Simulation summary

Crystal  Symmetry  Case  Theory  Remark  Result  experimental value
cubic La2O3  -  -  vdW-DF3-opt2  -  lattice constant a 11.337 Å  a = 11.309 Å (cubic, powder, 298 K, minority phase in V-Fe-Ti-Cr-La alloy, 5 at% La, XRD Rietveld refinement)
GeNbO4  I41/amd  -  HSE06  -  highest vibration at Γ, without the longitudinal shift, in HSE06 935 cm⁻¹; scattering efficiency of the strongest Raman line above 50 cm⁻¹ in HSE06 317.6 10⁻⁹ per cm and steradian; scattering efficiency of all the Raman lines above 50 cm⁻¹, longitudinal ones aside, in HSE06 847.6 10⁻⁹ per cm and steradian; share of the strongest Raman line in the spectrum's area, in HSE06 37 %  -
BaMgAg2  R3m, rhombohedral  -  r2SCAN  -  states at the Fermi level per eV per atom of its element (Ba 5d) 0.93; states at the Fermi level per eV per atom of its element (Ag 4d) 0.032  -
ScZnSn  P63/mmc, hexagonal  -  PBEsol+SOC  -  resistivity rise at 300 K 0.36 % per K; resistivity at 77 K 3.6 μΩ cm; resistivity of 8nm wire along best of three axes at 300 K 60 μΩ cm; current weighted mean free path at 300 K 16 nm; Drude lifetime at 300 K 31 fs; electronic thermal conductivity by Wiedemann Franz at 300 K 32 W/(m K)  -
LiBe2AlS4  I-4, tetragonal  -  r2SCAN  -  volume 16.7 Å³ per atom  -
HfMo2Se5Te  Cm  -  rVV10  -  lowest optical phonon at the zone centre (negative if imaginary) 51.46 cm⁻¹  -
Zr2PdAg3In2  P-4m2, tetragonal  -  PBEsol  -  elastic constant C33 139.4 GPa; elastic constant C44 73.17 GPa; Poisson's ratio (Hill average) 0.386; longitudinal speed of sound in a polycrystal 4.254 km/s; transverse speed of sound in a polycrystal 1.835 km/s; elastic Debye temperature 233.8 K  -
baddeleyite-type HfO2  -  Sn incorporated on the Hf sublattice next to La incorporated on the Hf sublattice (Sn_Hf–La_Hf)  HSE06  -  transition level above valence band (0/-1) 0.97 eV; transition level below conduction band (0/-1) 4.71 eV; transition level above valence band (-1/-3) 4.71 eV; transition level below conduction band (-1/-3) 0.97 eV  -
Gd2Mo3O12  C2/c, monoclinic  (010)-oriented surface  HSE06, as a correction to r2SCAN+U+rVV10  about 0.6 eV more on a face of like energy  surface ionisation energy by HSE06 8.71 eV; surface electron affinity by HSE06 4.05 eV  -
CaLaAl2Si2  C2/m, monoclinic  -  AM05  -  density of states within about 0.4 eV of the Fermi level 0.449 states/eV per atom  -
LaFeGe3  I4mm  -  r2SCAN  -  reflectance (450 nm) 53 %; reflectance (550 nm) 55 %; reflectance (633 nm) 53 %; reflectance (650 nm) 53 %  -
C6H8MnO4  C2/c, monoclinic  (31-1)-oriented surface, terminated by H (out of HCO) over O (out of H2O), H, H (out of HC), C (out of HC), 2 H (out of H2O), C, H, CO (out of HCO) and MnHC2, from the bulk band edges  HSE06  -  surface ionization energy 6.65 eV  -
Y4Pd12Al  Im-3m  -  r2SCAN  -  permittivity at 633 nm (ε1) 5.9; permittivity at 633 nm (ε2) 26  -
BaSrRh2In4  Amm2, orthorhombic  -  r2SCAN  -  interband ε2 (3 eV) 11; interband ε2 (5 eV) 5.3  -
La4O4Se3  Amm2  -  HSE06  -  calculated least direct gap 2.29 eV  band gap = 1.89 eV (diffuse reflectance)
ordered Hf0.25Zr0.75Zn  P4/mmm, tetragonal  -  r2SCAN  -  resistivity times mean free path along worst axis 64.3 ×10⁻¹⁶ Ω m²  -
interface between Sn(100) and ZrSiO4(100) (zircon type)  -  -  r2SCAN+rVV10  this method failed a lab check: a work of adhesion's change between two substrates  work of separation 0.640 J/m²; work of adhesion (at most twice the metal's surface energy) 0.638 J/m²; contact angle 85.7 degrees  -
Co2NiAl4  P4/mmm, tetragonal  -  r2SCAN  -  formation energy -0.49 eV per atom  -
Rb2Au12Sn7  P-3  -  r2SCAN  -  net magnetic moment 0.00 μB per atom  -
Ti7TaN8  Fm-3m, cubic  dilute Si impurity  r2SCAN  it replaces Ta  heat of solution at saturation 1.84 eV; change of volume -5.4 Å³ per solute atom  -
PrScPt4  F-43m, cubic  element: Sc  a learned potential, harmonic, on a structure that the potential relaxed and DFT didn't  -  lowest optical phonon at Γ (negative if imaginary) by a learned potential -8 cm⁻¹; highest phonon at Γ without the LO shift by a learned potential 245 cm⁻¹; lowest phonon among the waves that double the cell (negative if imaginary) by a learned potential -15 cm⁻¹; most imaginary phonon (negative, or 0 if there is none) by a learned potential -15 cm⁻¹; top of the phonon spectrum by a learned potential 245 cm⁻¹  -
La2PdAg  P21/m  -  r2SCAN  -  electrons per atom (filled shells, La 5d) 2.1; band centre from the Fermi level (filled shells, La 5d) -1.80 eV; electrons per atom (filled shells, La 4f) 0.1; band centre from the Fermi level (filled shells, La 4f) -1.91 eV; electrons per atom (filled shells, Pd 4d) 9.2; band centre from the Fermi level (filled shells, Pd 4d) -3.25 eV  -
L12 AuCu3  -  Cr incorporated on the Au sublattice (Cr_Au), substitution level 1/8  HSE06  doubtful  net spin moment of the cell 3.922 μB  -
Pd3PtSi2  Pmc21, orthorhombic  -  r2SCAN  -  nearest neighbours (Pd–Si) 2.33 Å; nearest neighbours (Pt–Si) 2.45 Å  -
Cu2Pd3O8  C2/m, monoclinic  -  r2SCAN  -  net magnetic moment 0.00 μB per atom  -
AmI2  P21/c, monoclinic  -  r2SCAN+rVV10  -  isochoric specific heat at 298 K 0.149 J/(g K)  -
Na3La5Cl18  P-6, hexagonal  -  r2SCAN+rVV10  -  hole mass (in the ab plane) 11 m_e; hole mass (along c) 5.3 m_e  -
orthorhombic LaYO3  -  +1.2% (001) biaxial strain  r2SCAN+D3(BJ)-ATM  -  mean electronic relative permittivity 4.237; long-wavelength refractive index (mean over directions) 2.058  -
Nb4AlC3 MAX phase  -  -  r2SCAN  -  colour CIELAB (L*) 80; colour CIELAB (a*) 1; colour CIELAB (b*) 1; colour CIELAB (C*) 1  -
Zr2MoRu5B2  P4/mbm, tetragonal  -  r2SCAN  -  states at the Fermi level 0.29 per eV per atom  -
Tl3UCl6  P21/c, monoclinic  -  r2SCAN+U  -  net magnetic moment 0.30 μB per atom  -
chalcopyrite-type ZnGeP2  -  -  r2SCAN+D3  -  static dielectric constant 12.0  static permittivity = 11.48 (chalcopyrite)